{"compound": "IrCd4", "space_group": "Ccce", "method": "PET-OMat-S (machine-learned potential)", "atomic volume [A^3/atom]": 24.5}
{"compound": "OsSb2O7", "space_group": "P-1", "method": "r2SCAN+rVV10", "atomic volume [A^3/atom]": 12.0}
{"compound": "Nb3Mo3SnGe", "space_group": "R3", "method": "r²SCAN", "atomic volume [A^3/atom]": 16.7}
{"compound": "K2MnSe2S", "space_group": "P-1", "method": "r2SCAN+rVV10", "atomic volume [A^3/atom]": 28.4}
{"compound": "C4H8N2O3", "space_group": "P21", "system": "pressure: 1 GPa", "method": "MACE-MPA-0+D3(BJ) (machine-learned potential)", "atomic volume [A^3/atom]": 8.0, "measured": "C4H8N2O3 (P21) at ambient pressure: volume = 8.03 Å³/atom (90 K, diffraction)"}
{"compound": "double perovskite LiLa2NbO6", "system": "-0.5% equibiaxial strain in (001)", "method": "r²SCAN", "atomic volume [A^3/atom]": 12.8}
{"compound": "B2 HfRu", "space_group": "Pm-3m", "method": "PET-OMat-S (machine-learned potential)", "atomic volume [A^3/atom]": 17.0, "measured": "volume = 16.90 Å³/atom (diffraction)"}
{"compound": "C8H9NO6", "space_group": "Pc", "method": "r2SCAN+rVV10", "atomic volume [A^3/atom]": 9.4, "measured": "volume = 10.14 Å³/atom (298 K, diffraction)"}
{"compound": "Y3TiPd12", "space_group": "Im-3m", "method": "r²SCAN", "atomic volume [A^3/atom]": 16.6}
{"compound": "HfSeH2", "space_group": "R3m", "system": "-1.5% biaxial strain in the (0001) plane", "method": "r²SCAN", "atomic volume [A^3/atom]": 11.7}
{"compound": "InGaS2Se", "space_group": "Cmc21", "method": "DFT-LDA", "atomic volume [A^3/atom]": 22.5}
{"compound": "Ti2GeN", "space_group": "P63/mmc", "method": "r²SCAN", "atomic volume [A^3/atom]": 12.7}
{"compound": "In4Al3N2As5", "space_group": "R3m", "method": "GFN1-xTB (tight binding)", "atomic volume [A^3/atom]": 21.4}
{"compound": "Ta6AlGaP", "space_group": "P-6", "method": "MACE-MPA-0 (machine-learned potential)", "atomic volume [A^3/atom]": 16.3}
{"compound": "Rb2LiAgThO4", "space_group": "Cm", "method": "HSE12", "atomic volume [A^3/atom]": 17.8}
{"compound": "Ca2Os2SiGeC", "space_group": "Cm", "method": "r2SCAN+SOC", "atomic volume [A^3/atom]": 17.7}